Task: estimate the r2SCAN shifted to the HSE06 gap result for Eu6 O12 Te1 (R-3, No. 148).
Answer: index of refraction at 589 nm for light polarized perpendicular to the c-axis 2.15 and c-axis refractive index at 589 nm 2.05

Task: estimate the r2SCAN result for Mg1 Sc1 Se2 (R-3m, No. 166).
Answer: intraband plasma frequency 3.51 eV, RMS Fermi velocity 4.30 ×10⁵ m/s, λ × ρ_0 17.8 ×10⁻¹⁶ Ω m², minimum unscreened plasma frequency 2.68 eV, largest principal plasma frequency 3.86 eV and resistivity–mean free path product along the best axis 14.8 ×10⁻¹⁶ Ω m²

Task: estimate the r2SCAN result for RhCuGa2 (Cmme).
Answer: elastic stiffness C44 81.4 GPa, elastic stiffness C55 50.1 GPa and elastic stiffness C66 93.3 GPa

Measurements on BaZrO3 (Pm-3m) find a smallest direct gap of 4.89 eV (cubic perovskite, UV-visible transmittance) and a band gap of 5.3 eV (cubic perovskite).
Q: What does HSE06 give for cubic BZO?
A: The theoretical minimum direct band gap is 4.97 eV and the theoretical band gap with SOC is 4.66 eV.

Task: estimate the r2SCAN result for C3 N4 Ti8 (C2/m, No. 12) (spin-orbit: if heavy).
Answer: electrical resistivity due to phonon scattering at 300 K in the direction of highest conductivity (r²SCAN plus any spin-orbit coupling correction) 19.41 uOhm cm, ratio of worst-direction to best-direction resistivity in r2SCAN, after any SOC correction 1.19, phonon contribution to the electrical resistivity at 77 K (Ziman formula) 1.01 uOhm cm, temperature coefficient of the phonon-limited resistivity at 300 K (r2SCAN, with any spin-orbit correction) 0.496 % per K, electron Drude lifetime τ_D at T = 300 K from r2SCAN, with spin–orbit correction if any 16.2 fs and unscreened free-carrier plasma energy (r2SCAN meta-GGA, any SOC correction included) 3.76 eV

Q: What does r2SCAN give for BaCa2In6O12 (P-6)?
A: The theoretical minimum direct band gap is 2.76 eV.

Q: What does r2SCAN give for Au5 Cu2 Ni1 (Pbam, No. 55)?
A: The D_calc is 16.00 g/cm^3, the energy above the convex hull of competing phases is 38 meV/atom, the energy of cohesion is 3.69 eV per atom and the D(E_F) is 0.36 per eV per atom.

Task: estimate the r2SCAN result for YVIr2Sb2 (Pmn21).
Answer: mean net atomic charge of Y from Bader analysis 1.69 e, mean net atomic charge of V from Bader analysis 1.27 e, mean net atomic charge of Ir from Bader analysis -1.50 e and mean net atomic charge of Sb from Bader analysis 0.02 e

Task: estimate the LDA result for Sc15Mo3N16F2 (P1) (far pair) (remark: doubtful: it includes the strain energy of another functional's geometry).
Answer: pair interaction energy (negative = attractive) 0.106 eV

Task: estimate the LDA result for a (110)-oriented surface of Ir1 Rh3 (Pmmm, No. 47) (10.9 Å film) (remark: doubtful: it includes the strain energy of another functional's geometry).
Answer: specific surface energy 2.71 J/m^2

Q: What does r2SCAN give for Ni2 Y1 Zn2 (I4/mmm, No. 139)?
A: The ε″ (interband, 3 eV) is 10 and the ε″ (interband, 5 eV) is 4.3.

Q: What does TPSS give for Nb1 O4 V1 (Cmcm, No. 63) (remark: doubtful: it includes the strain energy of another functional's geometry)?
A: The enthalpy of formation is -2.41 eV per atom.

Task: estimate the r2SCAN+rVV10 with HSE06 band edges result for F-43m BAs(110) on C2/c BiVO4(110).
Answer: valence band offset E_v(BAs) − E_v(BiVO4) 2.06 eV and conduction band offset E_c(BAs) − E_c(BiVO4) 0.678 eV

Task: estimate the r2SCAN+rVV10 result for the (110) surface of Ag2Ga2TeS3 (C2).
Answer: specific surface energy 0.52 J/m^2

Task: estimate the HSE06 result for carbon disulphide (Cmce, No. 64).
Answer: theoretical minimum direct band gap 3.85 eV

Task: estimate the r2SCAN result for Sc6RhGa5 (Cmmm).
Answer: ε″ (interband, 0.5 eV) 51, ε″ (interband, 0.75 eV) 44, ε″ (interband, 1 eV) 36, ε″ (interband, 1.25 eV) 36, ε″ (interband, 1.5 eV) 32 and ε″ (interband, 2 eV) 21

Task: estimate the r2SCAN result for Pb1 Pu2 Ru1 (P4/mmm, No. 123).
Answer: mean net atomic charge of Pu from Bader analysis 0.96 e, mean net atomic charge of Ru from Bader analysis -1.30 e and mean net atomic charge of Pb from Bader analysis -0.63 e

Task: estimate the PBEsol result for Ge1 Pb1 Te4 (I422, No. 97) (-0.5% biaxial strain in the (001) plane).
Answer: average DOS within approximately ±0.2 eV of the Fermi level 0.231 states/eV per atom

Task: estimate the r2SCAN+U result for Bi2FeF8 (C2/m).
Answer: electron DOS mass m_de 1.8 m_0, electron effective density of states (Nc) at 300 K 6.3e+19 per cm³, energy offset of the next same-spin conduction band 0.29 eV, hole mass 35 m_0, m_dh* 20 m_0 and hole effective density of states (Nv) at 300 K 2.2e+21 per cm³

Task: estimate the r2SCAN result for Na1 O8 Se2 Tl1 (C2/m, No. 12).
Answer: electron effective mass along the b axis 0.41 m_0, electron effective mass at 3° from the normal to the bc plane 0.64 m_0 and electron effective mass in a direction tilted 3 degrees from the c axis 0.98 m_0

Q: What does r2SCAN+SOC give for holes in zirconium(IV) chloride (P2/c, No. 13)?
A: The highest power factor normalised by the relaxation time at 300 K is 15 ×10¹⁰ W/(m K² s), the highest power factor normalised by the relaxation time at 600 K is 23 ×10¹⁰ W/(m K² s) and the highest power factor normalised by the relaxation time at 900 K is 24 ×10¹⁰ W/(m K² s).

Q: What does TASK give for a (101)-oriented surface of Ba1 Be2 N2 (I4/mcm, No. 140) (4.7 Å film)?
A: The surface ionization potential is 2.42 eV.

Task: estimate the r2SCAN and HSE06 result for O9 P3 Ru1 (C2/c, No. 15) (remark: has imaginary modes).
Answer: high-frequency dielectric constant ε_∞ 2.97, RI 1.72, optical birefringence 0.018, optical reflectivity at photon energies below E_g 0.070, high-frequency polarizability α_∞ 15.3 Å³ per formula unit and maximum polar LO phonon wavenumber 1307 1/cm

Task: estimate the r2SCAN result for La2Pt6Ge (C2/m).
Answer: total DOS at the Fermi energy calculated with SOC 0.38 per eV per atom